{"compound": "H2Hg2O3", "space_group": "P-3m1", "method": "RPA@r²SCAN", "ΔHf [eV/atom]": -0.52}
{"compound": "Rh6SrSi3As", "space_group": "P-6m2, no. 187", "method": "r²SCAN", "imaginary part of the interband dielectric function at 0.5 eV": 18, "imaginary part of the interband dielectric function at 0.75 eV": 33, "imaginary part of the interband dielectric function at 1 eV": 29, "imaginary part of the interband dielectric function at 1.25 eV": 22, "imaginary part of the interband dielectric function at 1.5 eV": 23, "imaginary part of the interband dielectric function at 2 eV": 24}
{"compound": "indium(III) arsenide", "space_group": "P42/mnm, no. 136", "method": "r²SCAN+rVV10", "electron effective mass [m₀]": 0.03, "lab value": "InAs (F-43m): electron mass 0.026 m_e"}
{"compound": "yttrium iron nickel germanide (Y2FeNiGe4)", "space_group": "Amm2, no. 38", "method": "vdW-DF2", "electronic DOS in a window of about ±0.2 eV centered on the Fermi energy [states/eV per atom]": 0.773}
{"compound": "NpK3O2F5", "space_group": "I41/amd, no. 141", "method": "r²SCAN+U", "saturation magnetic polarisation Js [T]": 0.061}
{"compound": "Cs2Ca3S4O16", "space_group": "P21/c, no. 14", "method": "r²SCAN", "B/G": 1.55, "longitudinal wave speed cL [km/s]": 4.39, "transverse acoustic velocity [km/s]": 2.58, "average sound speed v_avg [km/s]": 2.86, "Debye temperature TD [K]": 337, "κL,min [W/(m·K)]": 0.83}
{"compound": "strontium platinum phosphide (Sr2Pt8P)", "space_group": "Amm2, no. 38", "method": "r²SCAN", "stiffness coefficient c44 [GPa]": 52.6, "stiffness coefficient c55 [GPa]": 65.7, "stiffness coefficient c66 [GPa]": 74.7}
{"compound": "cesium dysprosium copper sulfide (CsDy2CuS4)", "space_group": "Cmcm, no. 63", "method": "r²SCAN", "remark": "4f levels left out", "convex hull distance ΔE_hull [meV atom⁻¹]": 0.0, "density ρ [g/cm³]": 5.57}